BiCu6O8 [Fm-3m] was studied in DFT-HSE06, where its computed least direct gap equals 1.10 eV.
Ba2N2Rh [I4/mmm, no. 139] was studied in DFT-HSE06, where its computed least direct gap equals 0.78 eV.
scheelite strontium tungsten oxide (on the r2SCAN structure) was studied in QSGW, where its computed least direct gap equals 8.24 eV.
Within DFT-HSE06, two-layer pseudowollastonite (monocalcium silicate) [C2/c, no. 15] is found to have a computed least direct gap of 6.61 eV.
C4H6ClCuN10 [P2/c, no. 13] was studied in DFT-HSE06, where its computed least direct gap equals 1.40 eV and its computed band gap with spin-orbit coupling equals 1.40 eV.
Within DFT-HSE06, K2O8P2U [P-3, no. 147] is found to have a computed least direct gap of 3.56 eV.
Fr2CmO3 [Cmc21, no. 36] was studied in DFT-HSE06, where its computed least direct gap equals 0.85 eV.
Within DFT-HSE06, LiRbSe2Sn [C2/m, no. 12] is found to have a computed least direct gap of 1.95 eV, a computed band gap with spin-orbit coupling of 1.74 eV and a computed least direct gap with spin-orbit coupling of 1.92 eV.
Within DFT-HSE06, Cl5HgMo [P-1, no. 2] is found to have a computed least direct gap of 3.32 eV.
Within r²SCAN+rVV10, r-BS [R-3m] is found to have a computed least direct gap of 3.40 eV.
Within DFT-HSE06, CeGe4Mn2O12 [P4/nbm, no. 125] is found to have a computed least direct gap of 1.75 eV.
CeP2S7Tl [P21/c, no. 14] was studied in r²SCAN+rVV10, where its computed least direct gap equals 0.97 eV and its computed band gap with spin-orbit coupling equals 0.92 eV.
C8H8BrNO4S [P-1, no. 2] was studied in DFT-HSE06, where its computed least direct gap equals 4.81 eV and its computed band gap with spin-orbit coupling equals 4.67 eV.
Within DFT-HSE06, C10H19Br2N3 [P21, no. 4] is found to have a computed least direct gap of 4.16 eV and a computed band gap with spin-orbit coupling of 4.06 eV.
NbFeSb [F-43m] was studied in DFT-HSE06, where its computed least direct gap equals 2.12 eV and its computed band gap with spin-orbit coupling equals 1.25 eV. Measurements on NbFeSb (F-43m) find a band gap of 0.51 eV (at an unstated temperature, from high-temperature transport measurements).
Within DFT-HSE06, bismuth orthoborate [R-3c, no. 167] is found to have a computed least direct gap of 4.47 eV, a computed band gap with spin-orbit coupling of 2.98 eV and a computed least direct gap with spin-orbit coupling of 2.98 eV.
Within DFT-HSE06, GdO6Pb2Ta [C2/m, no. 12] is found to have a computed least direct gap of 3.17 eV and a computed band gap with spin-orbit coupling of 2.67 eV.
Within DFT-HSE06, BrHITl [R3m, no. 160] is found to have a computed least direct gap of 4.13 eV, a computed band gap with spin-orbit coupling of 3.49 eV and a computed least direct gap with spin-orbit coupling of 3.73 eV.
LiAgZrF6 [P-31c] was studied in DFT-r2SCAN, where its computed least direct gap equals 3.92 eV.
Within r²SCAN+rVV10, Ba3NpS6 [R-3c, no. 167] is found to have a computed least direct gap of 1.12 eV and a computed band gap with spin-orbit coupling of 1.00 eV.
Within DFT-HSE06, BiCaO3 [C2/m, no. 12] is found to have a computed least direct gap of 2.03 eV, a computed band gap with spin-orbit coupling of 1.25 eV and a computed least direct gap with spin-orbit coupling of 1.96 eV.
Within HSE06+D3, Cl9Cs3Hg2Mn [R-3m, no. 166] is found to have a computed least direct gap of 2.32 eV, a computed band gap with spin-orbit coupling of 2.25 eV and a density of 4.44 g/cm³.
Within DFT-HSE06, Nd7S6Cl9 [P2/c] (remark: 4f levels left out) is found to have a computed least direct gap of 2.99 eV.
Within DFT-HSE06, CaPb3Te4 [R-3m, no. 166] is found to have a computed least direct gap of 1.44 eV.